compound & symmetry & case & method & remark & result & measured \\
\hline
Cd$_{3}$BaTe$_{4}$ & #123 & - & PBEsol & - & lowest optical phonon at the zone centre (negative if imaginary) -54.12 cm⁻¹ & - \\
CsB$_{7}$O$_{12}$H$_{2}$ & #15 & - & r2SCAN & - & hole mass (at 14° from the normal to the ab plane) 8.3 m_e; hole mass (along b) 14 m_e; hole mass (at 14° from a) 24 m_e & - \\
cubic BaZrO3 & Pm-3m & V on Zr's site & r²SCAN with HSE06 band edges & - & unpaired electrons (charge +1) 0.00; unpaired electrons (charge 0) 1; unpaired electrons (charge -1) 2; unpaired electrons (charge -2) 3 & - \\
(001) SnHgAg$_{2}$Te$_{4}$ surface & #121 & - & r²SCAN+rVV10 & - & surface ionization energy 5.13 eV & - \\
yttrium oxytungstate & #136 & - & r2SCAN & - & magnetic moment 0.00 μB per atom & - \\
UPa$_{3}$Rb$_{4}$O$_{12}$ & #229 & - & r2SCAN & - & volume 16.7 Å³ per atom & - \\
PbAgSr$_{2}$Cl$_{8}$ & #2 & - & r²SCAN+rVV10 & - & nearest neighbours (Ag–Cl) 2.45 Å; nearest neighbours (Pb–Cl) 2.87 Å; nearest neighbours (Sr–Cl) 2.88 Å & - \\
Zn$_{2}$BeP$_{2}$ & #137 & - & r2SCAN & - & density 4.14 g/cm³; energy above competing phases 79 meV/atom; cohesive energy 2.92 eV/atom & - \\
Na$_{2}$Zn(SeO$_{4}$)$_{2}$·2H$_{2}$O & #2 & - & r2SCAN & - & rms displacement at 298 K (Na, a) 0.129 Å; rms displacement at 298 K (Na, b) 0.135 Å; rms displacement at 298 K (Na, c) 0.163 Å; rms displacement at 298 K (Zn, a) 0.107 Å; rms displacement at 298 K (Zn, b) 0.109 Å; rms displacement at 298 K (Zn, c) 0.099 Å & - \\
LaNb7O19 & P321 & - & r2SCAN & - & highest polar longitudinal frequency 975 cm-1 & - \\
Ag$_{2}$SbPS$_{4}$ & #8 & - & r2SCAN & - & electrons per atom (filled shells, Ag 4d) 9.8; band centre from the valence band top (filled shells, Ag 4d) -3.48 eV; electrons per atom (filled shells, Sb 5s) 1.9; band centre from the valence band top (filled shells, Sb 5s) -8.63 eV; electrons per atom (filled shells, Sb 5p) 2.4; electrons per atom (filled shells, P 3p) 3.0 & - \\
ZrRhNaO$_{4}$ & #74 & interstitial hydrogen atom (H$_{\mathrm{i}}$), Δμ at the growth limit of lowest defect ΔH$_{f}$ & r²SCAN with HSE06 band edges & - & formation energy with Fermi level at valence band top (charge +1) -0.75 eV; formation energy with Fermi level at valence band top (charge 0) 1.19 eV; formation energy with Fermi level at valence band top (charge -1) 3.23 eV & - \\
ScGaRb$_{2}$O$_{4}$ & #10 & - & r2SCAN & - & volume 13.9 Å³ per atom & - \\
BaMg8Zn4 & I4/mmm & - & r2SCAN & - & states at the Fermi level 0.37 per eV per atom & - \\
WInN$_{3}$ & #26 & (001) biaxial strain, ε = +1% & PBEsol & - & onset of strong absorption (10 per μm) 1.849 eV; reflectance at 589 nm 43.93 %; refractive index at 589 nm 4.687; extinction coefficient at 589 nm 1.046; refractive index at 193 nm 2.055; extinction coefficient at 193 nm 1.936 & - \\
niobium(IV) telluride & #194 & - & HSE06+D3(BJ) & without LO-TO splitting & highest zone-center phonon 292 cm⁻¹ & NbTe2 (monoclinic distorted 1T, C2/m): highest zone-centre phonon = 254.1 cm⁻¹ (Raman spectroscopy) \\
TlSnTe2 & P-3m1 & (01-11) surface & r²SCAN+rVV10 & - & surface energy 0.37 J/m² & - \\
WTa$_{4}$C$_{2}$N$_{3}$ & #156 & neutral nitrogen-on-carbon antisite defect (N$_{\mathrm{C}}$) (next to 6 Ta), 40-site supercell, all Δμ = 0 relative to the elemental phases & r2SCAN & - & formation energy -2.02 eV & - \\
NaBrO2·3H2O & P-1 & holes & r²SCAN + SOC & The holes are so heavy that they may hop rather than move in bands, which the calculation assumes & Seebeck coefficient at 600 K (doping 1e+18 per cm³) 744 μV/K; Seebeck coefficient at 600 K (doping 1e+19 per cm³) 545 μV/K; Seebeck coefficient at 600 K (doping 1e+20 per cm³) 347 μV/K; Seebeck coefficient at 600 K (doping 1e+21 per cm³) 148 μV/K & - \\
Cu$_{2}$IrLa$_{2}$ & #12 & - & r2SCAN & - & interband ε2 (3 eV) 15; interband ε2 (5 eV) 6.1 & - \\
ScZnAlO4 & R3m & - & HSE06+BSE & - & binding energy of the lowest direct exciton 0.485 eV; energy of the lowest bright exciton 4.581 eV; refractive index at 589 nm with excitons 2.003 & - \\
B substituting for Si at the Si(001)/SiO$_{2}$ interface (graded model) & - & 1.69 x 10^14 cm^-2 & r2SCAN & a nearly equal site gives another shift; includes band bending; an idealized interface; this method failed its lab check & potential step from the dopant (rise of SiO2's bands against Si's) 0.62 eV & - \\
UY$_{4}$As$_{5}$ & #87 & - & r2SCAN & - & magnetisation 0.12 T; spin polarisation at Fermi level 54 % & - \\
Cs2UI5Br & Cm & - & r²SCAN+U & - & energy above hull 1 meV/atom; density 4.72 g/cm³ & - \\
anhydrous potassium alum & #12 & - & r²SCAN shifted to the HSE06 gap & - & refractive index at 589 nm (along a) 1.55; refractive index at 589 nm (along b) 1.55; refractive index at 589 nm (perpendicular to the ab plane) 1.57 & KAl(SO4)2 (hexagonal, P321): refractive index = 1.545 (at 589 nm, in the basal plane, approximate) \\
ZrMo$_{2}$ contact on diamond (111) & - & - & r²SCAN with HSE06 band edges & this method failed its lab check & electron barrier 4.18 eV; hole barrier 1.12 eV & - \\
Ni$_{4}$Sc$_{3}$B$_{4}$C$_{3}$ & #139 & - & r2SCAN & - & field gradient Vzz (Ni) 3.86 ×10²¹ V/m²; field gradient's asymmetry (Ni) 0.04; quadrupole coupling size (Ni) 15.1 MHz; highest NQR line (Ni) 7.55 MHz & - \\
Ti3Al2O & P4132 & - & r2SCAN & - & plasma frequency 1.66 eV; rms Fermi velocity 1.90 ×10⁵ m/s; resistivity times mean free path 37.2 ×10⁻¹⁶ Ω m² & - \\
GaCu$_{4}$La & #216 & - & r2SCAN & - & bulk over shear modulus 3.21; longitudinal sound speed 4.25 km/s; transverse sound speed 1.99 km/s; mean sound speed 2.24 km/s; Debye temperature 267 K; minimum lattice thermal conductivity 0.73 W/(m K) & - \\
Zn$_{2}$AuZr$_{2}$ & #12 & - & r2SCAN & - & unscreened plasma energy of free electrons 3.12 eV; least unscreened plasma energy over polarisations 2.61 eV; lowest plasmon 14.53 eV; plasmonic quality −ε1/ε2 at 633 nm 0.25; sunlight absorbed by an opaque piece 41 %; daylight through a 10 nm film 28 % & - \\
PtScMg & #11 & - & PBEsol & - & density of states within about 0.4 eV of the Fermi level 0.593 states/eV per atom & - \\
SnAg$_{2}$TeS$_{2}$ & #44 & - & r²SCAN+rVV10 and r²SCAN & signs depend on the cell's orientation & piezoelectric strain coefficient (d15) -11.6 pC/N; piezoelectric strain coefficient (d24) 15.3 pC/N; piezoelectric strain coefficient (d31) -8.9 pC/N; piezoelectric strain coefficient (d32) 6.8 pC/N; piezoelectric strain coefficient (d33) 4.9 pC/N & - \\